| Compound | Space group | Theory | Result | measured |
|---|---|---|---|---|
| Sr3ZnIn | No. 63 | r2SCAN meta-GGA | plasma frequency along the a axis 2.3 eV; plasma frequency along the b axis 2.6 eV; c-axis plasma frequency 2.3 eV | - |
| CaLa4Te5 | I4/mmm | PBEsol with spin–orbit coupling | intraband plasma frequency Ωp 4.0 eV; rms Fermi velocity 0.56 ×10⁶ m/s; total density of states at EF (spin up + spin down) 0.61 per eV per atom; Eliashberg coupling constant λ 0.37; electron–phonon transport coupling constant λtr 0.43; phonon energy ħω where cumulative λtr(ω) reaches λtr/2 9.8 meV | - |
| ZrPd2 | No. 139 | r2SCAN meta-GGA | intraband plasma frequency Ωp 4.5 eV; rms Fermi velocity 0.48 ×10⁶ m/s; total density of states at EF (spin up + spin down) 0.58 per eV per atom; Eliashberg coupling constant λ 0.30; electron–phonon transport coupling constant λtr 0.28; phonon energy ħω where cumulative λtr(ω) reaches λtr/2 13 meV | - |
| C15 YbCo2 | - | DFT (PBEsol) | ħω_p (majority spin) 2.7 eV; Fermi-level DOS of majority-spin electrons 0.16 per eV per atom; majority-spin electron–phonon coupling constant λ 0.11; λtr (majority spin) 0.12; Drude plasma energy ħω_p in the minority-spin channel 1.8 eV; minority-spin density of states at the Fermi level 2.33 per eV per atom | - |
| Ca2Ni2Zn3 | No. 12 | r2SCAN meta-GGA | intraband plasma frequency Ωp 4.6 eV; rms Fermi velocity 0.52 ×10⁶ m/s; total density of states at EF (spin up + spin down) 0.52 per eV per atom; Eliashberg coupling constant λ 0.33; electron–phonon transport coupling constant λtr 0.33; phonon energy ħω where cumulative λtr(ω) reaches λtr/2 14 meV | - |
| LaNi2In2 | No. 12 | r2SCAN meta-GGA | intraband plasma frequency Ωp 4.0 eV; rms Fermi velocity 0.48 ×10⁶ m/s; Allen–Dynes logarithmically averaged phonon energy 11 meV; Allen–Dynes root-mean-square phonon frequency ω2 14 meV; λ⟨(ħω)²⟩ 67 meV²; phonon energy at 50% of the integrated e-ph coupling strength λ 11 meV | - |
| CaRhSn2 | No. 63 | r2SCAN meta-GGA | intraband plasma frequency Ωp 4.2 eV; rms Fermi velocity 0.65 ×10⁶ m/s; Allen–Dynes logarithmically averaged phonon energy 13 meV; Allen–Dynes root-mean-square phonon frequency ω2 15 meV; λ⟨(ħω)²⟩ 64 meV²; phonon energy at 50% of the integrated e-ph coupling strength λ 13 meV | - |
| Zr2Sb | No. 139 | PBEsol with spin–orbit coupling | intraband plasma frequency Ωp 3.6 eV; rms Fermi velocity 0.35 ×10⁶ m/s; Allen–Dynes logarithmically averaged phonon energy 14 meV; Allen–Dynes root-mean-square phonon frequency ω2 18 meV; λ⟨(ħω)²⟩ 180 meV²; phonon energy at 50% of the integrated e-ph coupling strength λ 16 meV | - |
| CaTaIr2Al | I-4m2 | PBEsol with spin–orbit coupling | intraband plasma frequency Ωp 3.3 eV; rms Fermi velocity 0.37 ×10⁶ m/s; Allen–Dynes logarithmically averaged phonon energy 12 meV; Allen–Dynes root-mean-square phonon frequency ω2 17 meV; λ⟨(ħω)²⟩ 100 meV²; phonon energy at 50% of the integrated e-ph coupling strength λ 12 meV | - |
| NiRhP | No. 129 | r2SCAN meta-GGA | plasma frequency along the a axis 3.3 eV; c-axis plasma frequency 3.1 eV | - |
| SrNiSn3 | No. 107 | PBEsol with spin–orbit coupling | plasma frequency along the a axis 4.3 eV; c-axis plasma frequency 3.7 eV | - |
| Heusler ScPd2Sn | - | r2SCAN meta-GGA | intraband plasma frequency Ωp 4.5 eV; rms Fermi velocity 0.57 ×10⁶ m/s; total density of states at EF (spin up + spin down) 0.43 per eV per atom; Eliashberg coupling constant λ 0.75; electron–phonon transport coupling constant λtr 0.91; phonon energy ħω where cumulative λtr(ω) reaches λtr/2 6.9 meV | electron–phonon coupling constant = 0.52 (polycrystal, by McMillan's formula, inverted McMillan formula from Tc and the Debye temperature) |